Simulation summary

formula & symmetry & case & functional & remark & result & measured \\
\hline
CuIr₃Si₄Zr₂ & P-4m2, no. 115 & - & OFR2 & - & formation energy -0.79 eV/atom & - \\
C₁₆H₁₀F₁₀KNO & P-1, no. 2 & - & r2SCAN+rVV10 & - & energy above hull 416 meV/atom; cohesive energy 4.83 eV/atom; density 1.82 g/cm³ & - \\
Mn₄MoTi & F-43m, no. 216 & - & DFT-r2SCAN & - & volume 12.3 Å³/atom & - \\
CuIn₅Te₈ & P-42m, no. 111 & - & DFT-HSE06 & - & theoretical least direct gap 1.09 eV; theoretical band gap with spin-orbit coupling 0.86 eV; theoretical least direct gap with spin-orbit coupling 0.86 eV & CuIn5Te8 (alloy, I-42m): band gap 0.94 eV (UV-vis absorption) \\
Ru₂V₂Y & I4/mmm, no. 139 & - & DFT-r2SCAN & - & mean interband ε2 from 800 to 2500 nm 38 & - \\
Ge₂RhSr & Cmcm, no. 63 & - & DFT-r2SCAN & - & mean Bader charge (Sr) 1.39 e; mean Bader charge (Rh) -0.87 e; mean Bader charge (Ge) -0.26 e & - \\
tetragonal magnesium fluoride (101)/orthorhombic barium carbonate (100) stack & - & - & r2SCAN+rVV10 & - & work of separation 0.83 J/m²; shortest distance across 2.04 Å; interface dipole 1.17 eV & - \\
CaSSeSr & R3m, no. 160 & - & r2SCAN+rVV10 & - & distance to the next valence band 0.00 eV & - \\
alpha-Al₄C₄Si & - & Cᵢ & r2SCAN with HSE06 band edges & further charges may be stable & transition level above valence band (+4/+1) 0.45 eV; transition level below conduction band (+4/+1) 1.49 eV; transition level above valence band (+1/0) 1.11 eV; transition level below conduction band (+1/0) 0.83 eV; transition level above valence band (0/-2) 1.30 eV; transition level below conduction band (0/-2) 0.64 eV & - \\
ZrSeS & P3m1 & holes & r2SCAN + SOC & The undoped crystal's own electrons and holes change the coefficient by 10 μV/K or more up to 10¹⁹ per cm³ at 900 K, and the second set's often at heavier doping and lower temperature too. Those values hang on the gap, and on giving electrons and holes the same relaxation time. r2SCAN usually makes a gap too narrow. HSE06 gives these bands a gap of 1.19 eV & Seebeck coefficient at 900 K (doping 1e+18 per cm³) 179 μV/K; Seebeck coefficient at 900 K (doping 1e+19 per cm³) 450 μV/K; Seebeck coefficient at 900 K (doping 1e+20 per cm³) 285 μV/K; Seebeck coefficient at 900 K (doping 1e+21 per cm³) 122 μV/K & - \\
defect chalcopyrite CdGa2Te4 & I-4 & - & r2SCAN+rVV10 and r2SCAN & - & hole Frohlich coupling 0.472; hole polaron binding 10 meV; hole polaron mass 0.49 m_e; mean longitudinal polar phonon 21 meV & - \\
magnesium sulfide & R3m, no. 160 & - & DFT-r2SCAN & signs depend on the cell's orientation & second-harmonic coefficient (d31) -0.63 pm/V; second-harmonic coefficient (d22) 0.25 pm/V; second-harmonic coefficient (d33) -0.05 pm/V & - \\
Ta2GaAl & P63/mmc & no spin & DFT-r2SCAN & - & formation energy 0.34 eV/atom & - \\
AsBrPo & P3m1, no. 156 & - & vdW-DF-cx & - & bulk modulus 45 GPa & - \\
BaMnSe₂ & P2₁/c, no. 14 & - & r2SCAN+rVV10 & without LO-TO splitting & highest zone-center phonon frequency 242 cm-1 & - \\
InPSSi & Pmn2₁, no. 31 & - & HSE06 with spin-orbit coupling where it matters, over all directions & - & mean electron effective mass 0.42 m_e & - \\